WMoSe4 in Cm (at 4 GPa) was studied in r2SCAN+D3(BJ), where its calculated minimum direct band gap equals 1.424 eV. In the lab, WMoSe4 (alloy, P63/mmc) at ambient pressure shows a smallest direct gap of 1.6 eV (80 K, reflectance). CsRbCd2As2 in P-3m1 was studied in DFT-r2SCAN, where its calculated minimum direct band gap equals 0.171 eV. Within DFT-PBEsol, B3P2Sb in P3m1 (+1% biaxial strain in the (0001) plane, other dimensions held) is found to have a calculated minimum direct band gap of 1.447 eV. Within DFT-HSE06, trigonal Ga2Al4As5P in No. 156 is found to have a calculated minimum direct band gap of 1.917 eV. Within vdW-DF-cx, orthorhombic GaBAs2 in No. 39 (remark: doubtful: the gap is so narrow that the bands may be crossed or inverted) is found to have a calculated minimum direct band gap of 0.717 eV. Within DFT-HSE06, calcite-type FeBO3 in R-3c (+2% uniaxial strain along [0001]) is found to have a calculated minimum direct band gap of 3.489 eV and a largest on-site spin moment of 4.250 μ_B. When unstrained FeBO3 (R-3c) is measured, the ordered moment is 4.7 μB (for Fe, 77 K). Within DFT-HSE06, GaNbO4 in I-4 (on the lattice of GaVO4) is found to have a calculated minimum direct band gap of 6.604 eV. Cs2GeF2Cl4 in I4/mmm (+3% biaxial strain in the (001) plane, other dimensions held) was studied in DD-PBE0, where its calculated minimum direct band gap equals 7.048 eV.